At the PBE+D3(BJ) level, a sheet of PbSn2O3 (space group P21/m) (2 layers) shows an energy of cleavage of 0.51 J/m2.
According to r2SCAN, SmPtCu4 intermetallic (space group F-43m) has a formation enthalpy of -0.39 eV/atom.
According to HSE06, alpha-bismuth(III) fluoride has a calculated band gap of 5.98 eV.
In experiments on KIO3 (P1), the volume is 17.76 Å³/atom (diffraction). At the r2SCAN level, potassium iodate (space group Pna21) shows a volume per atom of 17.8 Å³ per atom.